formula & symmetry & case & functional & remark & result & measured \\
\hline
rhombohedral K$_4$OsO$_6$ & #167 & - & r2SCAN shifted to the HSE06 gap & - & refractive index at long wavelengths 2.08; electronic permittivity 4.31; refractive index at 589 nm 2.27; birefringence at long wavelengths 0.012; birefringence at 589 nm 0.005; Abbe number 6.1 & - \\
tetragonal Mn1 O4 W1 & I$\bar{4}$m2 & - & r2SCAN+U & - & states at the Fermi level per eV per atom of its element (Mn 3d) 0.090; states at the Fermi level per eV per atom of its element (W 5d) 0.042; states at the Fermi level per eV per atom of its element (O 2p) 0.024 & - \\
MgAg2ZnIn & P3m1 & - & DFT (r2SCAN) & - & states at the Fermi level 0.25 per eV per atom & - \\
MgPd(110)/B$_6$O(10$\bar{1}$1) & - & - & r2SCAN+rVV10 with HSE06 band edges & this method failed a lab check: a barrier's change between two metals on one substrate & electron barrier 1.46 eV; hole barrier 1.34 eV & - \\
triclinic C$_8$H$_7$Cl$_2$N$_3$S & #2 & - & r2SCAN+rVV10 & - & volume 11.9 Å³ per atom & volume = 12.18 Å³/atom (113 K, diffraction) \\
monoclinic TeS$_2$ & #5 & - & hybrid DFT (HSE06) & - & computed least direct gap 2.22 eV & - \\
Ra2NiF6 & I4/mmm & - & r2SCAN+U & - & nearest neighbours (Ni–F) 1.94 Å; nearest neighbours (Ra–F) 2.68 Å & - \\
cubic NaTaF$_6$ & #225 & - & TM & - & volume 18.0 Å³ per atom & - \\
tetragonal LiMnAs & #129 & - & r2SCANh & - & computed band gap 1.47 eV & - \\
trigonal Al$_2$NP & #156 & at 7.5 GPa & DFT (r2SCAN) & - & lattice constant a 3.394 Å; lattice constant c 5.671 Å; density 2.905 g/cm³; mean distance to the nearest neighbour 1.991 Å; shortest distance from Al to its first shell of neighbours 1.870 Å; longest distance from Al to its first shell of neighbours 2.014 Å & - \\
monoclinic Sr$_2$Ir$_2$Ga & #15 & - & DFT (r2SCAN) & - & states at Fermi level with spin-orbit coupling 0.55 per eV per atom & - \\
orthorhombic ZrPtSi & #62 & - & DFT (r2SCAN) & - & sunlight absorbed by an opaque piece 48 %; daylight through a 10 nm film 22 %; width of hyperbolic range 0.00 eV; mean interband ε2 from 800 to 2500 nm 25 & - \\
zinc-blende CdS & - & - & revPBE+D3 & - & lattice constant a 5.835 Å & a = 5.833 Å (zincblende) \\
CdIn4As4S & R3m & - & HSE06 + SOC & - & undoped conductivity over relaxation time (300 K) 0.00050 ×10¹⁸ per Ω m s; undoped conductivity over relaxation time (600 K) 0.054 ×10¹⁸ per Ω m s; undoped conductivity over relaxation time (900 K) 0.32 ×10¹⁸ per Ω m s & - \\
cubic Ta$_3$W & #223 & - & DFT (r2SCAN) & metallic, and in good metals electrons carry most of the heat & bulk over shear modulus 7.03; longitudinal sound speed 3.99 km/s; transverse sound speed 1.38 km/s; mean sound speed 1.57 km/s; Debye temperature 179 K; minimum lattice thermal conductivity 0.55 W/(m K) & - \\
Zr2Pd2Bi & P4/mbm & - & DFT (r2SCAN) & - & wavelength (dip in reflectance) 630 nm; reflectance (dip in reflectance) 54 % & - \\
CaYPtSi3 & Imm2 & - & DFT (r2SCAN) & - & mean Bader basin volume (Ca) 12.9 Å³; mean Bader basin volume (Y) 15.6 Å³; mean Bader basin volume (Pt) 27.7 Å³; mean Bader basin volume (Si) 20.6 Å³ & - \\
Pd8Au3 & C2/m & - & DFT (r2SCAN) & - & elastic constant (C11) 236 GPa; elastic constant (C12) 160 GPa; elastic constant (C13) 130 GPa; elastic constant (C22) 202 GPa; elastic constant (C23) 163 GPa; elastic constant (C33) 229 GPa & - \\
triclinic Tl$_4$ZrS$_4$ & #2 & - & r2SCAN+rVV10 & - & electrons per atom (filled shells, Tl 6s) 1.8; band centre from the valence band top (filled shells, Tl 6s) -4.16 eV; electrons per atom (filled shells, Tl 6p) 1.1; electrons per atom (filled shells, Zr 4d) 2.5; electrons per atom (filled shells, S 3p) 4.6; band centre from the valence band top (filled shells, S 3p) -2.07 eV & - \\
tetragonal Sr$_2$Zn$_3$In$_4$Al & #115 & - & DFT (r2SCAN) & - & mean Bader charge (Sr) 1.38 e; mean Bader charge (Zn) -0.36 e; mean Bader charge (In) -0.55 e; mean Bader charge (Al) 0.54 e & - \\
C8H12Cl4FeN6 & P-1 & - & r2SCAN+rVV10 & - & volume 10.5 Å³ per atom & volume = 10.74 Å³/atom (150 K, diffraction) \\
trigonal Ga$_2$AlAs$_3$ & #156 & - & hybrid DFT (HSE06) & - & lowest optical phonon at the zone centre (negative if imaginary) 40.75 cm⁻¹ & - \\
tetragonal Ni$_3$Pt$_2$ & #139 & - & DFT (r2SCAN) & - & reflectance (450 nm) 67 %; reflectance (550 nm) 67 %; reflectance (633 nm) 73 %; reflectance (650 nm) 74 % & - \\
orthorhombic LiEuGe$_2$ & #62 & - & DFT (r2SCAN) & - & absorption of a small sphere in water (400 to 700 nm) 12 μm²/μm³; absorption of a small sphere in water (700 to 1350 nm) 6.9 μm²/μm³ & - \\
monoclinic Ba$_3$Sn$_2$P$_4$ & #14 & $\mathrm{Va_{P}}^{×}$ defect, site 4e at 0.49 0.2 0.79, P-rich & r2SCAN+rVV10 & - & defect formation energy 1.58 eV & - \\
hexagonal Hf$_5$GaSn$_3$ & #193 & - & DFT (r2SCAN) & - & reflectance (450 nm) 46 %; reflectance (550 nm) 50 %; reflectance (633 nm) 49 %; reflectance (650 nm) 50 % & - \\
MgF$_2$(101)/La$_2$Si$_2$O$_7$(001) & - & - & r2SCAN+rVV10 & - & work of separation 1.17 J/m²; shortest distance across 1.99 Å; interface dipole 0.981 eV & - \\
tetragonal Ba$_4$LiZn & #123 & - & optPBE-vdW & - & volume 45.4 Å³ per atom & - \\
trigonal SrGaSn$_5$ & #156 & - & DFT (r2SCAN) & - & volume 32.4 Å³ per atom & - \\
Zr/InP(001) & - & - & DFT (r2SCAN) & - & interface energy -2.11 J/m² & - \\
orthorhombic CaMg$_5$Ga$_2$(010) surface & #71 & 12.6 Å film & BEEF-vdW & - & work function 3.44 eV & - \\
cubic BiRuO$_3$ & #221 & - & BEEF-vdW & - & volume 12.9 Å³ per atom & - \\